Calculations on B1 cesium chloride (CsCl) with DFT-PBE yield a direction-averaged CLTE at 300 K of 42.40 ppm/K, a heat-capacity-weighted average of the mode Grüneisen parameters at 300 K of 1.688, an isobaric heat capacity at 300 K of 52.48 J/(mol K) and a standard entropy at 298.15 K of 108.28 J/(mol K). Experimentally, CsCl (CsCl structure, Pm-3m) has a heat capacity of 52.46 J/(mol K) (299 K). Experimentally, CsCl (CsCl type, Pm-3m) has a Grüneisen parameter of 2.043 (286 K). Experimentally, CsCl (Pm-3m) has a linear thermal expansion coefficient of 53 10⁻⁶/K and a standard entropy of 101 J/(mol K) (298.15 K, evaluated compilation). With DFT-PBEsol, we obtain for Hf3NbC4 (Pm-3m) a direction-averaged CLTE at 300 K of 5.702 ppm/K, a heat-capacity-weighted average of the mode Grüneisen parameters at 300 K of 1.772, an isobaric heat capacity at 300 K of 152.08 J/(mol K) and a standard entropy at 298.15 K of 153.28 J/(mol K). Calculations on akimotoite (magnesium metasilicate) (MgSiO3) (No. 148) with PET-OMAD-S (machine-learned potential) yield a direction-averaged CLTE at 300 K of 6.791 ppm/K, a CTE perpendicular to c at 300 K of 6.271 ppm/K, a linear thermal expansion coefficient parallel to the c axis at 300 K of 7.832 ppm/K, a heat-capacity-weighted average of the mode Grüneisen parameters at 300 K of 1.312, an isobaric heat capacity at 300 K of 81.00 J/(mol K) and a standard entropy at 298.15 K of 55.35 J/(mol K). Experiment gives it a linear thermal expansion coefficient of 8.13 10⁻⁶/K (298 to 876 K, X-ray cell volumes), a linear thermal expansion coefficient of 10 10⁻⁶/K (ilmenite, along c, 298 to 876 K), a heat capacity of 77 J/(mol K) (300 K, smoothed fit to three published calorimetric data sets) and a standard entropy of 53.7 J/(mol K) (298.15 K, thermal relaxation calorimetry). Experiment gives MgSiO3 (enstatite, Pbca) a Grüneisen parameter of 1.23 (300 K). Calculations on NaSnP (P63mc) with DFT-PBEsol yield a standard entropy at 298.15 K of 110.49 J/(mol K).